{"formula": "rhombohedral InAg₃F₆", "sg": "R3̄c", "xc": "DFT (r2SCAN)", "remark": "has imaginary modes", "most imaginary phonon frequency [cm-1]": -18, "highest phonon frequency [cm-1]": 481}
{"formula": "CaLaIn2", "sg": "Fm-3m", "xc": "DFT (r2SCAN)", "nearest neighbours (Ca–In) [Å]": 3.38, "nearest neighbours (La–In) [Å]": 3.38}
{"formula": "cubic UFeBa₂O₆", "sg": "Fm3̄m", "xc": "r²SCAN+U", "volume [Å³ per atom]": 14.7, "measured": "volume 14.61 Å³/atom (diffraction)"}
{"formula": "trigonal InCo₃Ti₂", "sg": "P3̄m1", "xc": "r²SCAN + spin-orbit coupling", "spin magnetisation [T]": 0.28}
{"formula": "monoclinic MoB₂O₆", "sg": "Cm", "xc": "hybrid DFT (HSE06)", "theoretical band gap [eV]": 3.37}
{"formula": "monoclinic TiNaSe₄", "sg": "P2₁/c", "xc": "DSH", "theoretical smallest direct gap [eV]": 1.972}
{"formula": "tetragonal Pt₂Ge", "sg": "I4/mmm", "xc": "DFT (r2SCAN)", "plasma energy [eV]": 7.2, "root mean square Fermi speed [×10⁶ m/s]": 1.12, "states of both spins at Fermi level [per eV per atom]": 0.26, "electron phonon coupling lambda": 0.27, "transport electron phonon coupling": 0.29, "phonon energy below which half of the transport coupling lies [meV]": 8.4}
{"formula": "tetragonal Ca₂Sr₂P₂O", "sg": "I4/mmm", "case": "holes", "xc": "r²SCAN + spin-orbit coupling", "Seebeck coefficient at 600 K (doping 1e+18 per cm³) [μV/K]": 667, "Seebeck coefficient at 600 K (doping 1e+19 per cm³) [μV/K]": 469, "Seebeck coefficient at 600 K (doping 1e+20 per cm³) [μV/K]": 275, "Seebeck coefficient at 600 K (doping 1e+21 per cm³) [μV/K]": 100}
{"formula": "hexagonal Bi₂GaSc₆", "sg": "P6̄2m", "xc": "DFT (r2SCAN)", "colour CIELAB (L*)": 71, "colour CIELAB (a*)": 8, "colour CIELAB (b*)": 4, "colour CIELAB (C*)": 9}
{"formula": "rhombohedral B₆P (boron subphosphide)", "sg": "R3̄m", "case": "Hᵢ", "xc": "r²SCAN with HSE06 band edges", "zero phonon line (hole capture at charge -1) [eV]": 1.97, "relaxation energy (hole capture at charge -1) [eV]": 0.16, "mean phonon energy (hole capture at charge -1) [meV]": 162, "classical barrier to nonradiative capture (hole capture at charge -1) [eV]": 5.22, "emission peak if radiative (hole capture at charge -1) [eV]": 1.81, "emission width at 300 K (hole capture at charge -1) [eV]": 0.38}
{"formula": "monoclinic Sn₂Cu₂Sr", "sg": "C2/m", "case": "(100) surface plane, Sn termination above Cu and, on the other side, Sr termination above Sn", "xc": "DFT (r2SCAN)", "mean surface energy [J/m²]": 0.80, "mean tensile surface stress averaged over directions [N/m]": -0.4}
{"formula": "Au3NbTe4", "sg": "P-43m", "case": "F on Te's site, in the growth that favours it most", "xc": "r²SCAN+rVV10 with HSE06 band edges", "formation energy with Fermi level at valence band top (charge +1) [eV]": 1.60, "formation energy with Fermi level at valence band top (charge 0) [eV]": 2.52, "formation energy with Fermi level at valence band top (charge -1) [eV]": 3.63}
{"formula": "Pm3̄m KZnF₃ (100) with a Fm3̄m YN (100) overlayer", "xc": "r²SCAN+rVV10", "work of separation [J/m²]": 1.59, "shortest distance across [Å]": 2.03, "interface dipole [eV]": -0.64}
{"formula": "monoclinic RuNiTe₄", "sg": "P2₁/c", "case": "99Ru Mössbauer parameters", "xc": "DFT (r2SCAN)", "isomer shift against Ru metal (Ru) [mm/s]": -0.61, "quadrupole coupling (Ru) [mm/s]": -0.36, "field gradient Vzz (Ru) [×10²¹ V/m²]": -4.68, "field gradient's asymmetry (Ru)": 0.20}
{"formula": "clinopyroxene ScNaGe₂O₆", "case": "(001) surface plane, 10.7 Å slab", "xc": "hybrid DFT (HSE06)", "mean distance to the nearest neighbour [Å]": 1.794, "distance between the film's outermost nuclei [Å]": 10.40, "shortest distance between two atoms [Å]": 1.667}
{"formula": "tetragonal Sn₃AuNi₄La₂", "sg": "P4̄m2", "case": "119Sn Mössbauer parameters", "xc": "DFT (r2SCAN)", "mean isomer shift against CaSnO3 or SnO2 [mm/s]": 1.72}
{"formula": "monoclinic Tm₁₁Ce₄S₂₂", "sg": "C2/m", "xc": "DFT (r2SCAN)", "net moment without the 4f moments of Tm [μB per formula unit]": 0.00}
{"formula": "orthorhombic La₃CBi", "sg": "Cmmm", "xc": "r²SCAN+rVV10", "resistivity times mean free path along worst axis [×10⁻¹⁶ Ω m²]": 36.2, "spin polarisation of current [%]": -8}
{"formula": "orthorhombic ZnCaSrSbAs", "sg": "Cmc2₁", "xc": "r²SCAN+rVV10", "quadrupole coupling size (Ca) [MHz]": 1.41, "highest NQR line (Ca) [MHz]": 0.292, "field gradient Vzz (Zn) [×10²¹ V/m²]": 2.67, "field gradient's asymmetry (Zn)": 0.52, "quadrupole coupling size (Zn) [MHz]": 7.87, "highest NQR line (Zn) [MHz]": 2.25}
{"formula": "Ca4Ta2O9", "sg": "Pbcn", "xc": "DFT (r2SCAN)", "nearest neighbours (Ta–O) [Å]": 1.87, "nearest neighbours (Ca–O) [Å]": 2.22}
{"formula": "trigonal W₂NbS₃Se₃", "sg": "P3m1", "case": "Sb_Nb, site fraction 1/4", "xc": "PBEsol+DMFT", "largest lasting moment of a d shell in the paramagnet [μB]": 0.115, "largest instantaneous moment of a d shell [μB]": 1.685}
{"formula": "orthorhombic AlHf₃C", "sg": "Cmcm", "xc": "PET-OMat-S (machine-learned potential)", "elastic Debye temperature [K]": 352.9}
{"formula": "orthorhombic CHKN₂ (potassium hydrogen cyanamide)", "sg": "P2₁2₁2₁", "case": "(011) surface plane, H termination above NH", "xc": "r²SCAN+rVV10", "filled surface states above valence top [eV]": 0.35, "tensile surface stress averaged over directions [N/m]": 0.1}
{"formula": "orthorhombic MoVNbTa", "sg": "Imm2", "xc": "DFT (r2SCAN)", "shear modulus [GPa]": 53.2, "Young's modulus [GPa]": 146, "Poisson ratio": 0.37, "density [g/cm³]": 10.7, "hydrostatic bulk modulus [GPa]": 191, "universal anisotropy index": 1.3}